Simulation summary

compound  symmetry  functional  result  lab value
Tl<sub>2</sub>CdGeTe<sub>4</sub>  #121  r²SCAN+rVV10  calculated density 7.24 g cm⁻³; decomposition energy (negative if stable) -14 meV per atom; crystal binding energy relative to isolated atoms 2.84 eV/atom  -
Rb<sub>2</sub>CoO<sub>3</sub>  #12  r²SCAN+U  calculated density 4.02 g cm⁻³; decomposition energy (negative if stable) 44 meV per atom  -
Pd<sub>6</sub>In<sub>2</sub>B  #225  r²SCAN  calculated density 10.71 g cm⁻³; decomposition energy (negative if stable) -60 meV per atom; crystal binding energy relative to isolated atoms 4.48 eV/atom; total DOS at the Fermi energy 0.38 per eV per atom  -
calcium monoaluminate (CaAl<sub>2</sub>O<sub>4</sub>)  #11  r²SCAN  calculated density 3.48 g cm⁻³; decomposition energy (negative if stable) 12 meV per atom; crystal binding energy relative to isolated atoms 6.26 eV/atom  CaAl2O4 (P21/c): density = 2.98 g/cm³
Ca<sub>5</sub>MgB<sub>2</sub>N<sub>6</sub>  #65  r²SCAN  calculated density 2.80 g cm⁻³; crystal binding energy relative to isolated atoms 5.00 eV/atom  -
TlAuCl4  C2/c  r²SCAN+rVV10  calculated density 5.56 g cm⁻³; decomposition energy (negative if stable) -43 meV per atom; crystal binding energy relative to isolated atoms 2.70 eV/atom  -
CuCdSi<sub>3</sub>As<sub>5</sub>  #1  r²SCAN  calculated density 4.82 g cm⁻³; decomposition energy (negative if stable) 19 meV per atom; crystal binding energy relative to isolated atoms 3.46 eV/atom  -
Cs<sub>3</sub>Ba  #225  GGA-PBEsol  calculated density 2.452 g cm⁻³; mean distance to the closest neighbouring atom 4.903 Å; unit-cell edge length a 11.32 Å; mean Ba–neighbor distance (8 nearest neighbors) 4.903 Å; mean Cs–neighbor distance (8 nearest neighbors) 4.903 Å  -
TlAgO<sub>2</sub>  #166  r²SCAN  calculated density 8.78 g cm⁻³; decomposition energy (negative if stable) -8 meV per atom; crystal binding energy relative to isolated atoms 3.21 eV/atom; total DOS at the Fermi energy 0.13 per eV per atom  -
NaLiAuIn  #216  r²SCAN  calculated density 7.43 g cm⁻³; crystal binding energy relative to isolated atoms 2.49 eV/atom; total DOS at the Fermi energy 0.336 per eV per atom  -
CuCo<sub>2</sub>ScO<sub>6</sub>  #146  r²SCAN+rVV10  calculated density 5.67 g cm⁻³; decomposition energy (negative if stable) 47 meV per atom; crystal binding energy relative to isolated atoms 5.34 eV/atom  -
LaNiSn3  I4mm  r²SCAN  calculated density 7.64 g cm⁻³; crystal binding energy relative to isolated atoms 4.20 eV/atom; total DOS at the Fermi energy 0.27 per eV per atom  -
Na<sub>3</sub>NbS<sub>4</sub>  #121  r²SCAN  calculated density 2.14 g cm⁻³; decomposition energy (negative if stable) 44 meV per atom; crystal binding energy relative to isolated atoms 3.96 eV/atom  -
Pd4HgIn3  Im-3m  r²SCAN  calculated density 11.55 g cm⁻³; decomposition energy (negative if stable) 35 meV per atom; crystal binding energy relative to isolated atoms 3.48 eV/atom; total DOS at the Fermi energy 0.33 per eV per atom  -
RbRu2O4F3  C2  r²SCAN+rVV10  calculated density 4.77 g cm⁻³; decomposition energy (negative if stable) 72 meV per atom; crystal binding energy relative to isolated atoms 4.51 eV/atom  -
CrBe<sub>4</sub>Al  #160  GGA-PBEsol  calculated density 3.41 g cm⁻³; total DOS at the Fermi energy 0.38 per eV per atom  -
trititanium pentaoxide (Ti<sub>3</sub>O<sub>5</sub>)  #12  r²SCAN+U  calculated density 4.15 g cm⁻³  density = 4.24 g/cm³ (monoclinic, theoretical density)
D022 NbPd3  I4/mmm  GGA-PBEsol  calculated density 11.45 g cm⁻³; mean distance to the closest neighbouring atom 2.741 Å; unit-cell edge length a 3.877 Å; unit cell dimension c 7.957 Å; mean distance between the palladium site and the 12 closest atoms 2.765 Å  a = 3.87, c = 7.96 Å (diffraction)
MgSn2Cl6  R3  r²SCAN+rVV10  calculated density 3.25 g cm⁻³; decomposition energy (negative if stable) 29 meV per atom; crystal binding energy relative to isolated atoms 3.37 eV/atom  -
Pb<sub>4</sub>NdTe<sub>5</sub>  #166  r²SCAN+rVV10  calculated density 7.75 g cm⁻³; decomposition energy (negative if stable) 80 meV per atom; total DOS at the Fermi energy 0.43 per eV per atom  -
SnS<sub>2</sub>O<sub>7</sub>  #9  GGA-PBE  calculated density 2.58 g cm⁻³; crystal binding energy relative to isolated atoms 4.37 eV/atom  -
CeBC  #12  r²SCAN+rVV10  calculated density 6.35 g cm⁻³; crystal binding energy relative to isolated atoms 6.61 eV/atom; total DOS at the Fermi energy 0.678 per eV per atom  -
BiI3-type chromic chloride  -  r²SCAN  calculated density 2.79 g cm⁻³; decomposition energy (negative if stable) -282 meV per atom; crystal binding energy relative to isolated atoms 3.37 eV/atom  CrCl3 (hexagonal): density = 2.87 g/cm³ (298 K); CrCl3 (phase not stated): cohesive energy = 3.19 eV per atom (heats of formation)
BaPt(BO<sub>3</sub>)<sub>2</sub>  #148  r²SCAN+rVV10  calculated density 6.03 g cm⁻³; crystal binding energy relative to isolated atoms 6.03 eV/atom  -